Calculated properties

- SrAl12O19 [P63/mmc], (10-13) surface, ending in half a plane of O over SrAl, O, Al, 2 O, 2 Al (out of 3 Al) and Al2O2, from the bulk band edges: HSE06 hybrid DFT surface electron affinity 0.20 eV
- Ti4Pd3Cu4 [Immm]: r2SCAN meta-GGA nearest neighbours (Cu–Cu) 2.59 Å, nearest neighbours (Ti–Cu) 2.59 Å, nearest neighbours (Pd–Cu) 2.68 Å, nearest neighbours (Ti–Pd) 2.68 Å
- W [Fm-3m]: EAM (force field) volume 17.5 Å³ per atom [measured: W (Im-3m): volume 15.85 Å³/atom (298 K, diffraction)]
- Ti4Lu2O11 [C2/c, No. 15]: r2SCAN meta-GGA field gradient Vzz (Lu) 10.6 ×10²¹ V/m², field gradient's asymmetry (Lu) 0.90, quadrupole coupling size (Lu) 892 MHz, highest NQR line (Lu) 175 MHz
- Hf2Mg3 [R-3m, No. 166]: DFT (PBEsol) lowest optical phonon at the zone centre (negative if imaginary) 61.36 cm⁻¹
- RuZnLa2O6 [R-3, No. 148]: r2SCAN meta-GGA (remark: without LO-TO splitting) highest zone-center phonon frequency 688 cm⁻¹
- Mo3Se3I [R-3, No. 148]: r2SCAN meta-GGA hydrostatic bulk modulus 42.2 GPa
- Ta7Cu6LuO22 [C2, No. 5]: DFT (PBEsol) bulk modulus 175 GPa